Calculated properties

SevenNet-l3i5 (machine-learned potential) gives NbIn (space group R-3m) an E_form of 0.16 eV atom⁻¹. r2SCAN+rVV10 gives Ca2EuBi2 (space group P-3m1) an E_form of -1.05 eV atom⁻¹. HSE06 gives TlInGa2P4 (space group I-4) an E_form of -0.29 eV atom⁻¹. r2SCAN gives Ti2GaAl2 (space group P4/m) an E_form of -0.48 eV atom⁻¹. r2SCAN predicts that Na3Ce2PuS6 (space group C2/m) has an E_form of -2.04 eV atom⁻¹. HSE06 predicts that Cd2MnTeO6 (space group P21/c) has an E_form of -1.30 eV atom⁻¹. r2SCAN gives LaBi2O4Te (space group P4/mmm) an E_form of -1.87 eV atom⁻¹. r2SCAN+U gives Cu7Mn11O24 (space group C2/m) an E_form of -1.58 eV atom⁻¹. vdW-DF-cx gives C2GeSi7 (space group Imm2) (remark: doubtful: it includes the strain energy of another functional's geometry) an E_form of 0.28 eV atom⁻¹. HSE06 predicts that CsRbH2I4 (space group I422) has an E_form of -0.91 eV atom⁻¹. r2SCAN gives Sm2MoMn2FeGe4 (space group P-4m2) an E_form of -0.54 eV atom⁻¹. HSE06 predicts that Tb3In5S12 (space group P21/m) has an E_form of -1.29 eV atom⁻¹. r2SCAN+U gives NiSbO2 (space group C2221) an E_form of -0.97 eV atom⁻¹. LAK predicts that Zr2FeZn (space group P4/mmm) (remark: doubtful: it includes the strain energy of another functional's geometry) has an E_form of -0.09 eV atom⁻¹. r2SCAN predicts that Sc3Pt2Ag3 (space group P-62m) has an E_form of -0.75 eV atom⁻¹. LDA gives Mn7Ge (space group Fm-3m) (remark: doubtful: it includes the strain energy of another functional's geometry) an E_form of 0.85 eV atom⁻¹. vdW-DF-cx gives D023 ZrAl3 (space group I4/mmm) an E_form of -0.50 eV atom⁻¹. As measured, ZrAl3 (I4/mmm) has a formation enthalpy of -206.4 kJ/mol (D023 tetragonal (tI16), 298 K, solution calorimetry in liquid Al). r2SCAN+rVV10 gives GeSi2C2 (space group R3m) an E_form of 0.13 eV atom⁻¹. rVV10 predicts that Zn4Se2STe (space group Pm) has an E_form of -0.47 eV atom⁻¹. r2SCAN predicts that Ag2Be6GaAlO10 (space group Pm) has an E_form of -2.47 eV atom⁻¹. PET-OMat-S (machine-learned potential) gives HgInGaS4 (space group I-4) (SL with (m, n) = (1, 1)) an E_form of -0.50 eV atom⁻¹. mBEEF predicts that LaLuCN2O2 (space group P3m1) has an E_form of -2.33 eV atom⁻¹. r2SCAN predicts that Hg2Cd3S2Te3 (space group Imm2) has an E_form of -0.46 eV atom⁻¹. r2SCAN gives Bi12SnO20 (space group I23) an E_form of -1.33 eV atom⁻¹. LDA gives ZnRh2NiC (space group P4/mmm) an E_form of -0.13 eV atom⁻¹. r2SCAN predicts that Hf2NiGeSi (space group C2/m) has an E_form of -0.83 eV atom⁻¹. vdW-DF3-opt2 gives BaCF (space group C2/m) an E_form of -2.01 eV atom⁻¹. r2SCAN gives Ba2PbTeO6 (space group C2/m) an E_form of -2.11 eV atom⁻¹. r2SCAN gives LaPdSi3 (space group P2/m) an E_form of -0.67 eV atom⁻¹. r2SCAN gives Zr4CoSi (space group P4/mcc) an E_form of -0.44 eV atom⁻¹. PBEsol predicts that LaAu4In (space group F-43m) has an E_form of -0.50 eV atom⁻¹. r2SCAN predicts that KRuO3 (space group R-3) has an E_form of -1.40 eV atom⁻¹.